C2H8FN4O4P [Cc, #9], under 4.5 GPa by HSE06+BSE -> Eb (lowest direct exciton) 2.457 eV, lowest optically allowed excitonic transition energy 5.141 eV, real part of the complex refractive index at 589 nm with excitonic effects 1.747
Sc2PbTiO6 [R3], +1.2% biaxial strain in the (0001) plane by HSE06+BSE -> Eb (lowest direct exciton) 0.620 eV, lowest optically allowed excitonic transition energy 3.326 eV, real part of the complex refractive index at 589 nm with excitonic effects 2.467
huanzalaite (magnesium tungsten oxide) by HSE06+BSE -> Eb (lowest direct exciton) 1.078 eV, lowest optically allowed excitonic transition energy 4.113 eV, real part of the complex refractive index at 589 nm with excitonic effects 2.191 [experiment: refractive index 2.2027 (at 633 nm, greatest principal value, prism coupler)]
molybdic oxide-II, +0.75% uniaxial deformation along [001] by HSE06+BSE -> Eb (lowest direct exciton) 1.167 eV, lowest optically allowed excitonic transition energy 2.993 eV, real part of the complex refractive index at 589 nm with excitonic effects 2.446 [experiment: unstrained MoO3 (Pnma): refractive index 2.3]
helium (He) [P6_3/mmc, #194] by HSE06+BSE -> Eb (lowest direct exciton) 5.410 eV, lowest optically allowed excitonic transition energy 15.11 eV, real part of the complex refractive index at 589 nm with excitonic effects 1.139
LaYTa2O8 [P2, #3], +3.6% shear deformation between [010] and [001] by HSE06+BSE (remark: doubtful) -> Eb (lowest direct exciton) 0.960 eV, real part of the complex refractive index at 589 nm with excitonic effects 2.177
HfO2 [C2/m], on the lattice of TiO2 by HSE06+BSE -> Eb (lowest direct exciton) 0.679 eV, real part of the complex refractive index at 589 nm with excitonic effects 2.068 [experiment: unstrained HfO2 (phase not stated): refractive index 1.95 (infrared)]
CClN [I4mm, #107], under 6 GPa by HSE06+BSE -> Eb (lowest direct exciton) 1.851 eV, real part of the complex refractive index at 589 nm with excitonic effects 1.861
Li7TaO6 [R3], +4.5% shear strain between [11-20] and [1-100] by HSE06+BSE -> Eb (lowest direct exciton) 1.875 eV, lowest optically allowed excitonic transition energy 4.724 eV, real part of the complex refractive index at 589 nm with excitonic effects 1.953
CB4Cl6O [R3m], at 1.5 GPa by G0W0+BSE -> Eb (lowest direct exciton) 2.063 eV, lowest optically allowed excitonic transition energy 5.228 eV, real part of the complex refractive index at 589 nm with excitonic effects 1.771
Fr2KAlCl6 [Fm-3m, #225] by HSE06+BSE -> Eb (lowest direct exciton) 0.988 eV, R(589 nm) 7.957 %, index of refraction at 589 nm 1.786
La2Al2SiGeO10 [C2] by HSE06+BSE (remark: doubtful) -> Eb (lowest direct exciton) 0.963 eV, real part of the complex refractive index at 589 nm with excitonic effects 1.936